[lab-measured] BaTiO3 (Pm-3m, 183 K): Latent heat of the orthorhombic to rhombohedral (R3m) transition of BaTiO3 at 183 K, only the last of the three steps from cubic to R3m on cooling; low end of the compiled experimental range 33-60 J/mol; positive means R3m has the lower enthalpy: value = 33 J/mol
[lab-measured] SrO (Fm-3m): Enthalpy of mixing parameter on the Ca-rich side of rock-salt CaxSr1-xO, equal to the heat of solution per mole of SrO dilute in CaO (positive = endothermic): A in dH = x(1-x)[A x + B(1-x)], B = 24915 J/mol, the temperature-independent part of a subregular excess Gibbs energy fitted to the measured miscibility gap (not calorimetric): value = 27040 J/mol
[lab-measured] Li (Im-3m): Enthalpy of the complete martensitic transformation of Li at ambient pressure, H(bcc) - H(close-packed); positive means the close-packed phase (listed as hcp, later found to be faulted 9R) lies lower. Uncertainty 25 J/mol. Reassessed from Martin's 1960 calorimetry: 43.5 J/mol absorbed, with 80% of the sample assumed transformed: value = 54 J/mol
[lab-measured] CaO (Fm-3m): Sr-rich mixing enthalpy parameter B in H_mix = x(1-x)[A x + B(1-x)] for CaxSr1-xO, equal to the enthalpy of dissolving a mole of CaO in SrO at high dilution (positive is endothermic), from a fit to the measured miscibility gap: value = 24915 J/mol
[lab-measured] Sr (Fm-3m, 816 K): Enthalpy of the fcc to bcc transition of Sr at ambient pressure and about 816 K, H(bcc) minus H(fcc), positive as heat is absorbed on forming bcc (uncertainty about 200 J/mol): value = 837 J/mol
[lab-measured] Ti (P63/mmc, polycrystal, 1166 K): Enthalpy absorbed when Ti transforms from hcp (alpha) to bcc (beta) at 1166 K and ambient pressure, H(bcc) minus H(hcp); uncertainty 5%: value = 4170 J/mol
[lab-measured] Be (Im-3m, 1543 K): Enthalpy of the hcp to bcc transformation of beryllium at 1543 K, H(bcc) minus H(hcp); positive means hcp lies lower. Assessed by splitting the measured sum of transformation and fusion enthalpies in their measured ratio (±500 J/mol): value = 6700 J/mol
[lab-measured] V2O3 (R-3c): Latent heat absorbed on heating through the first-order transition from the antiferromagnetic insulator (monoclinic) to the paramagnetic metal (corundum structure), per mole of V2O3; positive means the antiferromagnetic phase is lower in enthalpy. It includes the simultaneous structural and metal-insulator changes: value = 1650 J/mol
[lab-measured] BaTiO3 (Pm-3m, 403 K): Latent heat of the transition between cubic (Pm-3m) and tetragonal (P4mm) BaTiO3 at 403 K, low end of the compiled experimental range 196-209 J/mol; positive means the cubic phase has the higher enthalpy: value = 196 J/mol
[lab-measured] Fe3C (Pnma, 1273 K): Coefficient of the Mn fraction y in the Gibbs energy of formation of (Fe1-yMny)3C at 1273 K from fcc Fe, undercooled fcc Mn and graphite, per mole of formula. The coefficient of the Fe fraction is -2760 and mixing is essentially ideal; more negative is more stable, so Mn stabilises cementite: value = -35790 J/mol